Simulation summary

Mg<sub>2</sub>Al<sub>2</sub>Te<sub>2</sub>S<sub>3</sub> (space group P-3m1) by a hybrid's calculation of manganese's light (HSE06 ΔSCF on r2SCAN+U's structure, scaled to measurement) → luminescence energy of divalent manganese 1.84 eV
Zn2SnSiN4 (space group Pc) by a hybrid's calculation of manganese's light (HSE06 ΔSCF on r2SCAN+U's structure, scaled to measurement) → luminescence energy of divalent manganese 2.066 eV